Computed values

Crystal, Space group, Theory, Remark, Formation energy by the RPA [eV per atom], experimental value
gamma-TiAl, P4/mmm, the RPA on formation and cohesion (on r2SCAN's orbitals), from hcp Ti, -0.41, formation enthalpy -72.7 kJ/mol